Computed values

LDA gives tetragonal Co1 Fe1 S2 (space group P4̄m2, No. 115) (on the lattice of MnCoS2) a density of states within about 0.2 eV of the Fermi level of 0.465 states/eV per atom and a mean Fermi velocity of 3.555 10⁵ m/s.
PBEsol+DMFT gives delta-MoN (space group P6₃mc, No. 186) a largest lasting moment of a d shell in the paramagnet of 0.096 μB, a largest instantaneous moment of a d shell of 1.652 μB and a mass enhancement of the quasiparticles of 1.116.
r2SCAN gives trigonal K1 O6 Rb3 Te2 (space group P3̄m1, No. 164) a calculated least direct gap with spin-orbit coupling of 4.05 eV.
HSE06 gives a nearest-neighbor In_Ga–Mg_Ga pair in As1 Ga1 a net spin moment (charge -1) of 0 μB.
r2SCAN+D3(BJ) predicts that the neutral point defect Vac_O in cubic Ga2 O1 Sc6 (space group Fm3̄m, No. 225) (36-atom cell) has a density of states within about 0.4 eV of the Fermi level of 0.981 states/eV per atom.
r2SCAN gives rhombohedral Ag6 Br1 F7 (space group R3, No. 146) a mean Bader basin volume (Ag) of 17.8 Å³, a mean Bader basin volume (Br) of 22.0 Å³ and a mean Bader basin volume (F) of 13.4 Å³.
HSE06 predicts that triclinic O7 Te2 Zn2 (space group P1, No. 1) has a calculated band gap of 3.17 eV.
r2SCAN+rVV10 gives monoclinic C₆H₇N₃O₂ (space group P2₁/c, No. 14) an electron mass (at 32° from [101]) of 11 m_e, an electron mass (along b) of 16 m_e and an electron mass (at 24° from [10−1]) of 33 m_e.
r2SCAN shifted to the HSE06 gap predicts that tetragonal ordered In₀.₅Ga₀.₅N (space group I4̄2d, No. 122) has a refractive index at long wavelengths of 2.47, an electronic permittivity of 6.09, a refractive index at 589 nm of 2.61, a birefringence at long wavelengths of 0.017, a birefringence at 589 nm of 0.043 and an onset of direct absorption at 1 per μm of 1.54 eV.
r2SCAN+rVV10 gives monoclinic Cl1 Te2 Tl1 U1 (space group P2₁/m, No. 11) a net moment of 0.00 μB/atom.
r2SCAN predicts that orthorhombic Ag4 Zn1 (space group Pnma, No. 62) has a share of the positive part of the expansion at 300 K that modes with a negative Grüneisen parameter cancel, by r2SCAN of 0.00 %, a mean linear thermal expansion at 300 K in the full quasi-harmonic approximation by r2SCAN of 26.0 10⁻⁶/K and a mismatch between 21 × 10⁻⁶/K and the mean linear thermal expansion at 300 K by r2SCAN of 0.5 10⁻⁶/K.
r2SCAN+rVV10 with HSE06 band edges predicts that a rock-salt KF(100)/rhombohedral RbSmSe₂(101̄4) heterostructure (remark: 4f levels left out) has a valence offset (film less substrate) of -4.76 eV and a conduction offset (film less substrate) of 1.13 eV.
PBEsol predicts that monoclinic Al1 Ga1 Sc6 Si4 (space group C2/m, No. 12) has a density of states within about 0.4 eV of the Fermi level of 0.554 states/eV per atom.
r2SCAN gives orthorhombic Mo1 Nb1 Ta1 (space group Fmm2, No. 42) an energy of formation of -0.07 eV/atom.
PBEsol predicts that wakefieldite (YVO₄) has a calculated smallest direct gap of 2.928 eV. Experiment gives YVO4 (I41/amd) an optical gap of 3.78 eV (at an unstated temperature, by optical absorption, on a single crystal).
r2SCAN gives Ni2Al (space group Cmc21) (at 2.5 GPa) a lattice constant a of 2.567 Å, a lattice constant b of 8.082 Å, a lattice constant c of 6.635 Å, a density of 6.966 g/cm³, a mean distance to the nearest neighbour of 2.428 Å and a shortest distance from Al to its first shell of neighbours of 2.386 Å.
r2SCAN gives orthorhombic As1 K1 Li2 (space group Pmmn, No. 59) a mean Bader charge (K) of 0.74 e, a mean Bader charge (Li) of 0.85 e and a mean Bader charge (As) of -2.44 e.
PBEsol gives rhombohedral Ba1 Ga1 Li1 Pd1 (space group R3m, No. 160) a bulk modulus of 43 GPa.
r2SCAN+rVV10 predicts that triclinic C₁₅H₁₁FO (space group P1̄, No. 2) has an energy above hull of 219 meV/atom, a cohesive energy of 5.30 eV/atom and a density of 1.41 g/cm³.
r2SCAN+rVV10 predicts that tetragonal In1 Li1 Mg2 Te4(110) (space group I4̄2m, No. 121) has a surface energy of 0.45 J/m2.
r2SCAN gives half-Heusler LiAlSi(100) (top layer a half-occupied layer of Si, then LiAl) a tensile surface stress averaged over directions of 0.1 N/m.
r2SCAN predicts that LuNiSn (space group Pnma) has a field gradient Vzz (Lu) of -3.87 ×10²¹ V/m², a field gradient's asymmetry (Lu) of 0.37, a quadrupole coupling size (Lu) of 327 MHz, a highest NQR line (Lu) of 69.1 MHz, a field gradient Vzz (Ni) of 1.95 ×10²¹ V/m² and a field gradient's asymmetry (Ni) of 0.88.
r2SCAN gives hexagonal Cd3 Ge2 Pd1 Y3 (space group P6̄2m, No. 189) an interband ε2 (0.5 eV) of 16, an interband ε2 (0.75 eV) of 36, an interband ε2 (1 eV) of 25, an interband ε2 (1.25 eV) of 20, an interband ε2 (1.5 eV) of 18 and an interband ε2 (2 eV) of 17.
r2SCAN+rVV10 shifted to the HSE06 gap gives orthorhombic Cd1 Cs1 Sm1 Te3 (space group Cmcm, No. 63) (remark: 4f levels left out) a calculated onset above band gap of 0.15 eV, an onset of direct absorption at 10 per μm of 2.82 eV, a direct absorption at 589 nm of 0.00 per μm and an efficiency of an ideal solar cell 0.5 μm thick by direct absorption of 15.0 %.